Simulation summary

Crystal  Space group  Case  Method  Remark  Result  observed
Mg4CaSi2  P4_2/mnm, No. 136  -  r2SCAN  -  mean Bader basin volume (Ca) 15.7 Å³; mean Bader basin volume (Mg) 8.3 Å³; mean Bader basin volume (Si) 47.6 Å³  -
KNa4Cl5  R-3m  -  PBEsol  -  lowest optical phonon at the zone centre (negative if imaginary) 53.64 cm⁻¹  -
BeCN2  I-4m2  -  r2SCAN  -  rms displacement along one axis at 0 K (Be) 0.062 Å; rms displacement along one axis at 0 K (C) 0.054 Å; rms displacement along one axis at 0 K (N) 0.056 Å  -
GeBiSe  C2/m, No. 12  -  PET-MAD-S 1.6+D3(BJ) (machine-learned potential)  -  lowest optical phonon at the zone centre (negative if imaginary) 36.17 cm⁻¹  -
ZrHf5O6  P-6, No. 174  +4.5% [1-100]/[0001] shear strain  SevenNet-0 (machine-learned potential)  -  energy relative to the unstrained cell 7.234 meV/atom; shear stress 4.087 GPa  -
MoN  P6_3/mmc, No. 194  -  r2SCAN  -  plasma energy 6.8 eV; root mean square Fermi speed 0.72 ×10⁶ m/s; states of both spins at Fermi level 0.34 per eV per atom; electron phonon coupling lambda 0.76; transport electron phonon coupling 0.88; phonon energy below which half of the transport coupling lies 21 meV  -
Ge1−xSnx (x = 0.09375)/Ge heterojunction on a (001) Ge substrate  -  -  HSE06+SOC  -  electron barrier from the first layer into the second 0.0599 eV; hole barrier from the first layer into the second 0.197 eV; calculated first layer's gap 0.459 eV; calculated second layer's gap 0.716 eV  -
FeNi2  Immm  -  r2SCAN  -  net moment 1.40 μB per atom  FeNi2 (alloy, Fm-3m): saturation moment per atom 1.444 μB (2 K, SQUID)
SnLa6Ge  P4/mmm, No. 123  -  r2SCAN  -  field gradient Vzz (Sn) 0.97 ×10²¹ V/m²; field gradient's asymmetry (Sn) 0.00; field gradient Vzz (Ge) -0.82 ×10²¹ V/m²; field gradient's asymmetry (Ge) 0.00; quadrupole coupling size (Ge) 3.87 MHz; highest NQR line (Ge) 0.646 MHz  -
PtErF7  P2_1/c, No. 14  -  HSE06  4f levels left out  calculated band gap 4.60 eV  -
K(H2SO4)(HSO4)  P21/c  (011) surface, ending in H over 2 O and H, from the bulk band edges  HSE06  -  surface ionization energy 8.31 eV  -
Hf3ScCaN5  C2/m, No. 12  -  r2SCAN  -  volume 12.1 Å³ per atom  -
In2La2BaSe7  Pbam, No. 55  -  PBE+D3  -  lattice constant a 12.063 Å; lattice constant b 12.863 Å; lattice constant c 4.190 Å  -
scheelite-type WCaO4  -  -3% axial strain in the [001] direction  OFR2  -  calculated band gap 3.98 eV  -
cubic TiNiSn(100) with a cubic LaN(100) overlayer  -  -  r2SCAN+rVV10 with HSE06 band edges  -  valence offset (film less substrate) -0.26 eV; conduction offset (film less substrate) -0.22 eV  -
CuY3GeSe7  P6_3, No. 173  hole carriers  HSE06+SOC  -  Seebeck coefficient at 300 K (doping 1e+18 per cm³) 471 μV/K; Seebeck coefficient at 300 K (doping 1e+19 per cm³) 275 μV/K; Seebeck coefficient at 300 K (doping 1e+20 per cm³) 112 μV/K; Seebeck coefficient at 300 K (doping 1e+21 per cm³) 40 μV/K  -